Calculated properties

- rhombohedral Ru$_3$PtAl$_4$ (R$\bar{3}$m, rhombohedral), ε$_{biax}$ = -1.5% in the (0001) plane: MVS density of states within about 0.2 eV of the Fermi level 0.302 states/eV per atom
- Na2UBr6 (P-31m): r2SCAN+rVV10 nearest neighbours (U–Br) 2.79 Å, nearest neighbours (Na–Br) 2.94 Å
- tetragonal SiNbC$_2$ (I4$_1$/amd, tetragonal): r²SCAN density 5.995 g/cm³, mean distance to the nearest neighbour 1.994 Å, lattice constant a 4.389 Å, lattice constant c 8.339 Å, mean distance from the Si site to its 6 nearest neighbours 2.109 Å
- half-Heusler ZrIrSb: r²SCAN bulk modulus 162 GPa
- Ba3Sb4Se9 (P21/c): r2SCAN+rVV10 shifted to the HSE06 gap calculated onset above band gap 0.08 eV, onset of direct absorption at 10 per μm 2.14 eV, direct absorption at 589 nm 8.0 per μm, efficiency of an ideal solar cell 0.5 μm thick by direct absorption 26.3 %
- CoSO4 (Cmcm): r2SCAN+U shear modulus 43.6 GPa, Young's modulus 111 GPa, Poisson ratio 0.28, density 3.84 g/cm³, hydrostatic bulk modulus 76.8 GPa, universal anisotropy index 0.42 [experiment: density = 3.87 g/cm³ (low-temperature orthorhombic, NiSO4 type, powder, 298 K)]
- Ca2Ag12Ga5 (R-3m): r²SCAN absorption of a small sphere in water (400 to 700 nm) 20 μm²/μm³, absorption of a small sphere in water (700 to 1350 nm) 2.5 μm²/μm³
- orthorhombic EuBiSb (Cmcm, orthorhombic): r2SCAN+rVV10 field gradient Vzz (Eu) 2.03 ×10²¹ V/m², field gradient's asymmetry (Eu) 0.78, quadrupole coupling size (Eu) 44.4 MHz, highest NQR line (Eu) 12.2 MHz, field gradient Vzz (Bi) -68.5 ×10²¹ V/m², field gradient's asymmetry (Bi) 0.04
- tetragonal VMo$_2$O$_6$ (P4$_2$/mnm, tetragonal): r²SCAN shear modulus 126 GPa, Young's modulus 325 GPa
- orthorhombic AuP (Imma, orthorhombic), conduction electrons: HSE06 with spin–orbit coupling Seebeck coefficient at 300 K (doping 1e+18 per cm³) -367 μV/K, Seebeck coefficient at 300 K (doping 1e+19 per cm³) -182 μV/K, Seebeck coefficient at 300 K (doping 1e+20 per cm³) -57 μV/K
- rhombohedral ZnSnF$_6$ (01$\bar{1}$2)/rhombohedral BiAlO$_3$ (11$\bar{2}$0) junction: r2SCAN+rVV10 with HSE06 band edges valence offset (film less substrate) -3.14 eV
- orthorhombic Ti$_5$Sn$_2$P$_2$ (Cmce, orthorhombic): r²SCAN field gradient Vzz (Sn) 18.4 ×10²¹ V/m², field gradient's asymmetry (Sn) 0.90, field gradient Vzz (P) 2.31 ×10²¹ V/m², field gradient's asymmetry (P) 0.90
- orthorhombic K$_2$PtSe$_2$ (Immm, orthorhombic): r2SCAN+rVV10 electron mass (along a) 0.32 m_e, electron mass (along b) 0.45 m_e, electron mass (along c) 20 m_e
- orthorhombic LiBaCeS$_3$ (Cmcm, orthorhombic): r2SCAN+rVV10 net magnetic moment 0.0 μB per atom
- hexagonal Hf$_2$TaAlB$_8$ (P6/mmm, hexagonal): r²SCAN states at the Fermi level 0.17 per eV per atom
- triclinic C$_8$H$_8$Br$_2$CdN$_2$S$_2$ (P$\bar{1}$, triclinic): r2SCAN+rVV10 volume 13 Å³ per atom [experiment: volume = 13.79 Å³/atom (298 K, diffraction)]
- Ag3ReBr8 (C222): r2SCAN+rVV10 net magnetic moment 0.0 μB per atom
- B1 potassium hydride, (100) slab: r²SCAN surface energy 0.2 J/m²
- LaCoAl4 (Pmma): PBEsol+DMFT at 600 K with a fixed double counting, paramagnetic paramagnet's gap by DMFT 0.0 eV, mass enhancement by DMFT 1.09, electronic heat capacity coefficient γ by DMFT, per formula unit 3.6 mJ/(mol K²), largest instantaneous local moment along one axis by DMFT 1.33 μB, paramagnet's largest lasting local moment along one axis by DMFT 0.05 μB
- cubic Fe$_2$Ru$_3$IrSn$_2$ (Pn$\bar{3}$m, cubic): r²SCAN bulk modulus 225 GPa
- trigonal Rb$_2$KBr$_3$ (P$\bar{3}$m1, trigonal): HSE06+BSE binding energy of the lowest direct exciton 0.927 eV, energy of the lowest bright exciton 4.499 eV, refractive index at 589 nm with excitons 1.780
- tetragonal TaAuZn$_2$ (P4/mmm, tetragonal): r²SCAN formation energy -0.1 eV per atom
- monoclinic C$_6$H$_6$Se$_4$ (P2$_1$, monoclinic), at 2 gigapascals: MS0 calculated band gap 1.1 eV
- monoclinic Cu$_2$ZnGeTe$_4$ (Pc, monoclinic): r2SCAN+rVV10 density 6.02 g/cm³, energy above competing phases 19 meV/atom, cohesive energy 3.20 eV/atom [experiment: Cu2ZnGeTe4 (stannite, I-42m): density = 6.067 g/cm³ (300 K, X-ray)]